crystal & symmetry & system & theory & remark & result & lab value \\
\hline
Mg2Zn3Se4Te & R3m, rhombohedral & uniaxial [1-100] strain of -1.2% & PBEsol & - & lowest Γ-point phonon frequency excluding acoustic modes (imaginary reported as negative) 23.36 cm-1 & - \\
HfZr3O8 & P1, triclinic & - & r2SCAN & - & ε(0) 24.7 & - \\
YSc0.5Al0.5O3/KTaO3 grown on SrTiO3(001) & - & - & a dielectric-dependent hybrid + SOC & this method failed a lab check: barrier for electrons & conduction-band edge of KTaO3 above that of YSc0.5Al0.5O3 -2.961 eV & - \\
Hf2PtS2Se4 & Cm, monoclinic & uniaxial [001] strain of +1% & GW (G0W0 from PBEsol) & - & calculated minimum direct band gap 1.598 eV & - \\
BiAl2Se4 & P4/nnc, tetragonal & point defect P_{Se} & r²SCAN+rVV10 with HSE06 band edges & further charges may be stable & unpaired electron count at charge +1 0.00; unpaired electron count at charge 0 1; unpaired electron count at charge -1 0.00 & - \\
BaMgPt2In & I-4m2, tetragonal & - & r2SCAN & - & ρλ along the worst axis 18.2 ×10⁻¹⁶ Ω m² & - \\
Pm-3m Sr3SnO(100) on P42/nmc HfO2(001) & - & - & r²SCAN+rVV10 & this method failed a lab check: work of separation & work of separation per unit area 1.80 J/m² & - \\
Rb2LiIrO6 & Fm-3m & - & PBEsol & without LO-TO splitting & highest-frequency Γ mode without LO–TO splitting 751 cm-1 & - \\
Ti2NbP & Cmcm, orthorhombic & - & r2SCAN & - & plasma frequency 2.78 eV; rms electron group velocity at EF 2.69 ×10⁵ m/s; interconnect figure of merit ρλ 18.4 ×10⁻¹⁶ Ω m²; lowest free-carrier plasma energy 2.50 eV; largest principal value of ωp 2.95 eV; ρλ product along the best axis 17.0 ×10⁻¹⁶ Ω m² & - \\
Rb5LiO2Te & P4/mmm & Te vacancy & r²SCAN+rVV10 with HSE06 band edges & further charges may be stable & emission FWHM at room temperature for electron capture in charge state +2 0.38 eV & - \\
AuBe5-type ZrNi5 & - & - & B3LYP & - & ΔEf -0.36 eV/atom & formation enthalpy = -209.9 kJ/mol, or -0.3625 eV/atom (powder, calorimetry) \\
ZnS & P63mc, hexagonal & uniaxial [1-100] strain of +0.5% & PBEsol & - & V/N 19.3 A^3/atom & unstrained ZnS (16-layer polytype, P63mc): volume = 19.78 Å³/atom (diffraction) \\
CAs2O5 & P1, triclinic & - & r²SCAN+rVV10 & - & hole DOS effective mass 6.1 m₀; Nv at room temperature 3.8e+20 per cm³; energy offset between the first and second valence bands 0.79 eV & - \\
BaCaTe2 & R3m, rhombohedral & - & r2SCAN & - & calculated Eg 1.93 eV & - \\
CdZn2Te3 & Cc, monoclinic & - & HSEsol & without LO-TO splitting & highest-frequency Γ mode without LO–TO splitting 186 cm-1 & - \\
CsKSiH6 (110) surface & F-43m, cubic & 11.4 Å thick & HSE06 & - & CBM depth below vacuum 1.70 eV & - \\
CaGa6 & P4/mmm, tetragonal & - & HSEsol & - & V/N 19.5 A^3/atom & - \\
InGe2TaO8 & I-4m2, tetragonal & - & r2SCAN & - & ratio of bulk to shear moduli (K/G) 2.52; vl 7.01 km/s; shear wave velocity 3.57 km/s; average speed of sound 4.00 km/s; Debye temperature θD 529 K; κ_min 1.6 W/m·K & - \\
MgF2(100) on top of La2SiO5(010) & - & - & r²SCAN+rVV10 & - & work of separation per unit area 0.680 J/m²; minimum distance across the interface d_min 1.93 angstrom; interfacial dipole energy 0.924 eV & - \\
ThPd2Ge2 & - & (100) film, approx. thickness 8 Å, Si instead of the outermost Ge & r2SCAN & - & calculated Eg 0.00 eV & - \\
Zn3ScAlO6 & R3m, rhombohedral & - & r2SCAN & - & max. polar LO freq. 736 cm-1 & - \\
ilmenite-type LiNbO3 & - & +1% biaxial strain parallel to (0001) & r2SCAN & - & calculated Eg 4.39 eV & unstrained LiNbO3 (R3c): optical gap = 3.83 eV (optical absorption) \\
SrCu3Sn2 & C2/m, monoclinic & - & r2SCAN & - & wavelength of the reflectance dip 410 nm; dip reflectivity R_dip 45 % & - \\
Mg4W2O9 & C2/c & - & r²SCAN+U & - & average on-site IFC (Mg) 164 N/m; average on-site IFC (W) 607 N/m; average on-site IFC (O) 229 N/m & - \\